First-principles data

1. CsNiAs2Te7 in C2: MACE-MPA-0 (machine-learned potential) (remark: doubtful: it relaxed to a cell whose proportions differ from the given one's by over 8%) VRH shear modulus G 3.14 GPa, Young's modulus (Voigt–Reuss–Hill average) 8.76 GPa
2. B2NP in Cm: GFN1-xTB (tight binding) VRH shear modulus G 90.37 GPa, Young's modulus (Voigt–Reuss–Hill average) 233.7 GPa, ν_VRH 0.293, polycrystalline longitudinal sound velocity 10.47 km s⁻¹, polycrystalline shear wave velocity 5.668 km s⁻¹, Debye temperature (elastic) 879.1 K
3. trigonal YGaN2 in P3m1: PBEsol VRH shear modulus G 37.22 GPa, Young's modulus (Voigt–Reuss–Hill average) 101.8 GPa, elastic stiffness c11 186.6 GPa, elastic stiffness c12 90.59 GPa, elastic stiffness c13 105.8 GPa
4. hexagonal TaVC2 in P-6m2: PET-OMat-S (machine-learned potential) VRH shear modulus G 75.26 GPa, Young's modulus (Voigt–Reuss–Hill average) 203.7 GPa, elastic stiffness c11 311.8 GPa, elastic stiffness c12 264.9 GPa, elastic stiffness c13 87.44 GPa, elastic stiffness c33 581.5 GPa
5. monoclinic ordered InP0.5As0.5 in C2: PET-MAD-S 1.6 (machine-learned potential) VRH shear modulus G 26.77 GPa, Young's modulus (Voigt–Reuss–Hill average) 69.92 GPa, ν_VRH 0.306, empirical-model Hv 4.043 GPa, polycrystalline longitudinal sound velocity 4.310 km s⁻¹, polycrystalline shear wave velocity 2.280 km s⁻¹
6. cubic ordered AlSb0.75P0.25 in P-43m: PBEsol VRH shear modulus G 31.92 GPa, Young's modulus (Voigt–Reuss–Hill average) 81.39 GPa, highest Γ-point phonon frequency of the simulation cell 362.6 1/cm, formation energy referenced to the F-43m phases of AlSb and AlP 47.34 meV atom⁻¹, ν_VRH 0.275, empirical-model Hv 4.820 GPa
7. rhombohedral NiCuAl2 in R3m: EAM (force field) (remark: doubtful: it relaxed to a cell whose proportions differ from the given one's by over 8%) VRH shear modulus G 29.87 GPa, Young's modulus (Voigt–Reuss–Hill average) 79.80 GPa, elastic stiffness c11 120.4 GPa, elastic stiffness c12 57.90 GPa, elastic stiffness c13 56.15 GPa, elastic stiffness c33 150.1 GPa
8. ε-ZrH2 in I4/mmm, external pressure of 15 GPa: PET-OMAD-S (machine-learned potential) VRH shear modulus G 41.50 GPa, Young's modulus (Voigt–Reuss–Hill average) 115.8 GPa, elastic stiffness c11 284.2 GPa, elastic stiffness c12 133.2 GPa, elastic stiffness c13 157.1 GPa, elastic stiffness c33 208.7 GPa
9. tetragonal ordered Hf0.5Zr0.5N in P4/nmm: SevenNet-0 (machine-learned potential) VRH shear modulus G 92.46 GPa, Young's modulus (Voigt–Reuss–Hill average) 248.9 GPa, elastic stiffness c11 388.0 GPa, elastic stiffness c12 240.3 GPa, elastic stiffness c13 195.8 GPa, elastic stiffness c33 386.3 GPa
10. trigonal RuIr in P-3m1: PET-OMAD-S (machine-learned potential) VRH shear modulus G 190.9 GPa, Young's modulus (Voigt–Reuss–Hill average) 484.1 GPa, elastic stiffness c11 634.6 GPa, elastic stiffness c12 183.2 GPa, elastic stiffness c13 212.9 GPa, elastic stiffness c33 642.0 GPa
11. rock-salt RbCl in Fm-3m: PET-OMAD-S (machine-learned potential) VRH shear modulus G 8.41 GPa, Young's modulus (Voigt–Reuss–Hill average) 21.55 GPa, elastic stiffness c11 37.87 GPa, elastic stiffness c12 5.58 GPa, elastic stiffness c44 5.27 GPa, ν_VRH 0.280; vs expt.: shear modulus = 7.63 GPa, Young's modulus = 19.73 GPa (NaCl structure, polycrystal, 298 K, Voigt-Reuss-Hill average of single-crystal constants, from single-crystal elastic constants), C11 = 36.4 GPa (rocksalt), C12 = 6.2 GPa (single crystal, 300 K), C44 = 4.68 GPa, Poisson's ratio = 0.268 (298.15 K)
12. SnSi3C2Ge2 in P3m1: MACE-MPA-0 (machine-learned potential) VRH shear modulus G 18.83 GPa, Young's modulus (Voigt–Reuss–Hill average) 52.54 GPa, elastic stiffness c11 165.6 GPa, elastic stiffness c12 60.77 GPa, elastic stiffness c13 47.68 GPa, elastic stiffness c33 121.0 GPa
13. cubic CdAu3 in Pm-3m: PET-OMAD-S (machine-learned potential) VRH shear modulus G 18.78 GPa, Young's modulus (Voigt–Reuss–Hill average) 53.77 GPa, elastic stiffness c11 152.0 GPa, elastic stiffness c12 120.8 GPa, elastic stiffness c44 21.26 GPa, ν_VRH 0.432
14. rhombohedral PdMgF6 in R-3: PBEsol VRH shear modulus G 29.69 GPa, Young's modulus (Voigt–Reuss–Hill average) 69.62 GPa, elastic stiffness c11 63.76 GPa, elastic stiffness c12 -0.10 GPa, elastic stiffness c13 33.52 GPa
15. zincblende GaSb, external pressure of 2 GPa: PBEsol VRH shear modulus G 32.55 GPa, Young's modulus (Voigt–Reuss–Hill average) 83.02 GPa, elastic stiffness c11 91.43 GPa, elastic stiffness c12 46.62 GPa, elastic stiffness c44 41.82 GPa; vs expt.: GaSb (F-43m) at ambient pressure: shear modulus = 34.2 GPa (isotropic average of measured elastic constants), Young's modulus = 85 GPa (polycrystal, 298 K), C11 = 88.39 GPa (single crystal, 298 K), C12 = 41.2 GPa (single crystal, 298 K, adiabatic), C44 = 44.4 GPa
16. YTaSe4 in P2/c: PET-OMAD-S (machine-learned potential) VRH shear modulus G 23.01 GPa, Young's modulus (Voigt–Reuss–Hill average) 61.71 GPa, ν_VRH 0.341, polycrystalline longitudinal sound velocity 3.770 km s⁻¹, polycrystalline shear wave velocity 1.853 km s⁻¹, Debye temperature (elastic) 214.2 K
17. trigonal Cu2InGaO4 in P-3m1: MACE-MPA-0 (machine-learned potential) VRH shear modulus G 43.82 GPa, Young's modulus (Voigt–Reuss–Hill average) 118.1 GPa, elastic stiffness c11 176.9 GPa, elastic stiffness c12 83.61 GPa, elastic stiffness c13 87.24 GPa, elastic stiffness c33 336.9 GPa
18. cubic CaB6 in Pm-3m: PBE VRH shear modulus G 85.02 GPa, Young's modulus (Voigt–Reuss–Hill average) 214.4 GPa, elastic stiffness c11 429.8 GPa, elastic stiffness c12 9.59 GPa, elastic stiffness c44 41.49 GPa, ν_VRH 0.261; vs expt.: Young's modulus = 451 GPa (CaB6 type)
19. tetragonal Fe3Pd2 in I4/mmm: PET-OMat-S (machine-learned potential) VRH shear modulus G 28.13 GPa, Young's modulus (Voigt–Reuss–Hill average) 78.63 GPa, elastic stiffness c11 225.7 GPa, elastic stiffness c12 36.79 GPa, elastic stiffness c13 112.5 GPa, elastic stiffness c33 185.2 GPa
20. trigonal InGa5P6 in P3m1: PET-OMAD-S (machine-learned potential) VRH shear modulus G 40.09 GPa, Young's modulus (Voigt–Reuss–Hill average) 102.0 GPa, elastic stiffness c11 130.4 GPa, elastic stiffness c12 53.14 GPa, elastic stiffness c13 36.30 GPa, elastic stiffness c33 160.6 GPa
21. hexagonal KZnAs in P63/mmc: PBEsol VRH shear modulus G 24.97 GPa, Young's modulus (Voigt–Reuss–Hill average) 60.66 GPa, elastic stiffness c11 108.5 GPa, elastic stiffness c12 32.13 GPa, elastic stiffness c13 9.40 GPa
22. hexagonal Ni3AgIn2 in P-6m2: MACE-MPA-0 (machine-learned potential) VRH shear modulus G 40.82 GPa, Young's modulus (Voigt–Reuss–Hill average) 106.5 GPa, elastic stiffness c11 166.4 GPa, elastic stiffness c12 79.10 GPa, elastic stiffness c13 42.29 GPa, elastic stiffness c33 163.5 GPa
23. In2GaAlS6 in P-6m2: PBE VRH shear modulus G 29.09 GPa, Young's modulus (Voigt–Reuss–Hill average) 77.18 GPa, elastic stiffness c11 107.9 GPa, elastic stiffness c12 72.81 GPa, elastic stiffness c13 42.47 GPa
24. L12 PdAu3 in Pm-3m: PBEsol VRH shear modulus G 28.66 GPa, Young's modulus (Voigt–Reuss–Hill average) 81.71 GPa, highest Γ-point phonon frequency of the simulation cell 175.2 1/cm, enthalpy of mixing ΔH_mix with respect to pure Fm-3m palladium and Fm-3m gold -70.18 meV atom⁻¹, ν_VRH 0.425, polycrystalline longitudinal sound velocity 3.529 km s⁻¹